{"compound": "YNiGa2", "space_group": "R-3m, No. 166", "method": "PET-OMat-S (machine-learned potential)", "frequency of the lowest Γ-point optical mode (negative values denote imaginary frequencies) [1/cm]": 107.9}
{"compound": "TiBiS2", "space_group": "P-6m2", "method": "LDA", "frequency of the lowest Γ-point optical mode (negative values denote imaginary frequencies) [1/cm]": 44.55}
{"compound": "Na2LiInBr2Cl4", "space_group": "P1, No. 1", "method": "PBEsol", "frequency of the lowest Γ-point optical mode (negative values denote imaginary frequencies) [1/cm]": 50.79, "direction-averaged optical dielectric constant": 2.902, "directionally averaged long-wavelength refractive index": 1.703}
{"compound": "3R-molybdenum diselenide", "space_group": "R3m, No. 160", "system": "uniaxial ε_[11-20] = -3%, ε⊥ = 0", "method": "HSE06+D3", "frequency of the lowest Γ-point optical mode (negative values denote imaginary frequencies) [1/cm]": 178.5}
{"compound": "Cs2MgH4", "space_group": "I4/mmm, No. 139", "method": "HSE06", "frequency of the lowest Γ-point optical mode (negative values denote imaginary frequencies) [1/cm]": 60.65}
{"compound": "Mg3HgS2Se2", "space_group": "R3m, No. 160", "method": "SevenNet-0 (machine-learned potential)", "frequency of the lowest Γ-point optical mode (negative values denote imaginary frequencies) [1/cm]": 30.61}
{"compound": "In2AlP2As", "space_group": "I-4m2", "method": "GFN1-xTB (tight binding)", "frequency of the lowest Γ-point optical mode (negative values denote imaginary frequencies) [1/cm]": 31.99}
{"compound": "LiCuHgSnS4", "space_group": "I-4", "method": "PBEsol", "frequency of the lowest Γ-point optical mode (negative values denote imaginary frequencies) [1/cm]": 47.97}
{"compound": "ZrMoS4", "space_group": "Pmmn, No. 59", "system": "uniaxial ε_[100] = +3.6%, ε⊥ = 0", "method": "GFN1-xTB (tight binding)", "remark": "doubtful: it relaxed to a cell whose proportions differ from the given one's by over 8%", "frequency of the lowest Γ-point optical mode (negative values denote imaginary frequencies) [1/cm]": 23.98}
{"compound": "tetragonal strontium tungstate", "system": "-1.5% uniaxial strain parallel to [110]", "method": "r2SCAN", "frequency of the lowest Γ-point optical mode (negative values denote imaginary frequencies) [1/cm]": 73.04, "direction-averaged optical dielectric constant": 3.356, "directionally averaged long-wavelength refractive index": 1.832, "lab value": "unstrained SrWO4 (scheelite, I41/a): refractive index = 1.8853 (single crystal, at 589.3 nm, along c, minimum deviation prism)"}
{"compound": "In4BP4Sb", "space_group": "R3m, No. 160", "system": "at a pressure of 3 GPa", "method": "r2SCAN", "frequency of the lowest Γ-point optical mode (negative values denote imaginary frequencies) [1/cm]": 21.52}
{"compound": "Ge2TeSe4S2", "space_group": "C2, No. 5", "system": "-1% uniaxial strain parallel to [010]", "method": "rVV10", "frequency of the lowest Γ-point optical mode (negative values denote imaginary frequencies) [1/cm]": 56.05}
{"compound": "CaB2HfO6", "space_group": "R-3c, No. 167", "method": "HISS+SOC", "frequency of the lowest Γ-point optical mode (negative values denote imaginary frequencies) [1/cm]": 52.25}
{"compound": "LiAgB2O4", "space_group": "I-4, No. 82", "method": "r2SCAN", "frequency of the lowest Γ-point optical mode (negative values denote imaginary frequencies) [1/cm]": 127.5}
{"compound": "Cd2AsI", "space_group": "I-42d", "method": "HSE06", "frequency of the lowest Γ-point optical mode (negative values denote imaginary frequencies) [1/cm]": 27.95}
{"compound": "SnGeTiO6", "space_group": "P312, No. 149", "method": "SOGGA11", "frequency of the lowest Γ-point optical mode (negative values denote imaginary frequencies) [1/cm]": 107.0}
{"compound": "Cu3Ir4Pb2", "space_group": "P-3m1, No. 164", "method": "r2SCAN", "frequency of the lowest Γ-point optical mode (negative values denote imaginary frequencies) [1/cm]": 47.63}
{"compound": "zinc oxide", "method": "PBEsol", "frequency of the lowest Γ-point optical mode (negative values denote imaginary frequencies) [1/cm]": 88.53, "κl,avg (300 K) [W/m-K]": 45.43, "basal-plane (⊥ c) lattice thermal conductivity at T = 300 K [W/m-K]": 43.13, "c-axis phonon thermal conductivity κph at T = 300 K [W/m-K]": 50.03, "directionally averaged lattice thermal conductivity at 300 K without isotope scattering [W/m-K]": 50.19, "lab value": "thermal conductivity = 0.6 W/(cm K), thermal conductivity = 42 W/(m K) (in the basal plane, 295 K, time-domain thermoreflectance), thermal conductivity = 54 W/(m K) (single crystal, along c, 300 K)"}
{"compound": "V3Sb", "space_group": "Pm-3n, No. 223", "system": "lattice fixed to that of V3Ge", "method": "r2SCAN", "frequency of the lowest Γ-point optical mode (negative values denote imaginary frequencies) [1/cm]": 132.7}
{"compound": "FrScO2", "space_group": "P63/mmc, No. 194", "method": "HSE03+SOC", "frequency of the lowest Γ-point optical mode (negative values denote imaginary frequencies) [1/cm]": 34.04}
{"compound": "TiRu7", "space_group": "Fm-3m, No. 225", "method": "PET-OMat-S (machine-learned potential)", "frequency of the lowest Γ-point optical mode (negative values denote imaginary frequencies) [1/cm]": 42.80}
{"compound": "Cs2Li3I5", "space_group": "C2/m, No. 12", "system": "at a pressure of 6 GPa", "method": "PBEsol", "frequency of the lowest Γ-point optical mode (negative values denote imaginary frequencies) [1/cm]": 39.33, "direction-averaged optical dielectric constant": 4.209, "directionally averaged long-wavelength refractive index": 2.051}
{"compound": "HfMo2SiC4", "space_group": "P3m1, No. 156", "method": "PBEsol", "frequency of the lowest Γ-point optical mode (negative values denote imaginary frequencies) [1/cm]": 70.35}
{"compound": "Ag2Ga2S3Te", "space_group": "C2, No. 5", "system": "(010)-plane biaxial strain: +1.5%, cell clamped out of plane", "method": "HSE06", "frequency of the lowest Γ-point optical mode (negative values denote imaginary frequencies) [1/cm]": 35.84}
{"compound": "Ni2GeO4", "space_group": "Fd-3m", "system": "+1% biaxial strain in the (001) plane", "method": "rigid-ion Morse (force field)", "frequency of the lowest Γ-point optical mode (negative values denote imaginary frequencies) [1/cm]": 147.4}
{"compound": "CsScS2", "space_group": "P63/mmc, No. 194", "method": "PET-MAD-S 1.6 (machine-learned potential)", "frequency of the lowest Γ-point optical mode (negative values denote imaginary frequencies) [1/cm]": 46.35}
{"compound": "Ta4WC2N3", "space_group": "P3m1, No. 156", "method": "PBEsol", "frequency of the lowest Γ-point optical mode (negative values denote imaginary frequencies) [1/cm]": 83.47, "phonon-limited in-plane resistivity ρab at 300 K [μΩ·cm]": 15.91, "e-ph resistivity at 300 K (I ∥ c) [μΩ·cm]": 404.6, "λ": 0.219, "electron mean free path at 300 K [nm]": 9.568}
{"compound": "Ga2Al3P4As", "space_group": "Imm2, No. 44", "system": "at a pressure of 8 GPa", "method": "HSE06", "frequency of the lowest Γ-point optical mode (negative values denote imaginary frequencies) [1/cm]": 76.26}
{"compound": "ScAgSiSn", "space_group": "Pmmm, No. 47", "method": "HSE06", "frequency of the lowest Γ-point optical mode (negative values denote imaginary frequencies) [1/cm]": 41.90}
{"compound": "MgHgSn2As3P", "space_group": "P1, No. 1", "system": "+2.25% (001) biaxial strain", "method": "r2SCAN", "frequency of the lowest Γ-point optical mode (negative values denote imaginary frequencies) [1/cm]": 40.70}
{"compound": "AgZrRuRh", "space_group": "F-43m, No. 216", "method": "HSE06", "frequency of the lowest Γ-point optical mode (negative values denote imaginary frequencies) [1/cm]": 131.8}
{"compound": "ScInN2", "space_group": "I41/amd, No. 141", "system": "at a pressure of 5 GPa", "method": "PBEsol", "frequency of the lowest Γ-point optical mode (negative values denote imaginary frequencies) [1/cm]": 144.1, "κl,avg (300 K) [W/m-K]": 15.33, "basal-plane (⊥ c) lattice thermal conductivity at T = 300 K [W/m-K]": 15.85, "c-axis phonon thermal conductivity κph at T = 300 K [W/m-K]": 14.28, "directionally averaged lattice thermal conductivity at 300 K without isotope scattering [W/m-K]": 15.34}